First-principles data

formula & space group & case & functional & remark & result & experimental value \\
\hline
SnS, doped with 10^18.41 cm⁻³ Na, grown at 500 °C with anion share 1 & - & - & VASP (PBEsol with hybrid band edges) & in holes, at the solubility limit & log10 of the doping limit per cm³ 20.23 & - \\
KB2F7 & Pc & - & r2SCAN+rVV10 & without LO-TO splitting & top optical phonon 1310 cm⁻¹ & - \\
SnBi2 & P-3m1 & - & r2SCAN+rVV10 & - & density 9.35 g/cm³; cohesive energy 2.78 eV/atom; states at Fermi level 0.515 per eV per atom & - \\
Pb2MgTeO6 & Fm-3m & - & r²SCAN & - & volume 12.7 Å³ per atom & volume = 12.79 Å³/atom (diffraction) \\
BiSbTe3 & - & two-dimensional structure, bilayer, one layer rotated by 180°, Te over deeper-lying Te & PBE+D3(BJ) & - & binding energy of the two layers 0.425 J/m² & - \\
α-sodium metavanadate & - & - & r²SCAN & - & density 2.93 g/cm³; energy above competing phases -45 meV/atom; cohesive energy 5.36 eV/atom & density = 2.91 g/cm³ (α, monoclinic, single crystal, directly measured) \\
Ni2CaSi2 & I4/mmm & - & PET-OMAD-S (machine-learned potential) & - & volume 14.9 Å³ per atom & - \\
delta-YH2 & Fm-3m & - & r²SCAN & - & phonon-limited resistivity at 300 K along the best direction in r2SCAN 15.97 μΩ cm; ratio of the highest to the lowest resistivity by direction in r2SCAN 1; phonon-limited resistivity at 77 K by Ziman's formula in r2SCAN 2.08 μΩ cm; rise of the phonon-limited resistivity with temperature at 300 K in r2SCAN 0.41 % per K; Drude lifetime of the electrons at 300 K 13.6 fs; plasma energy in r2SCAN 4.75 eV & YH2 (Fm-3m): plasma energy = 4.45 eV (film, ellipsometry) \\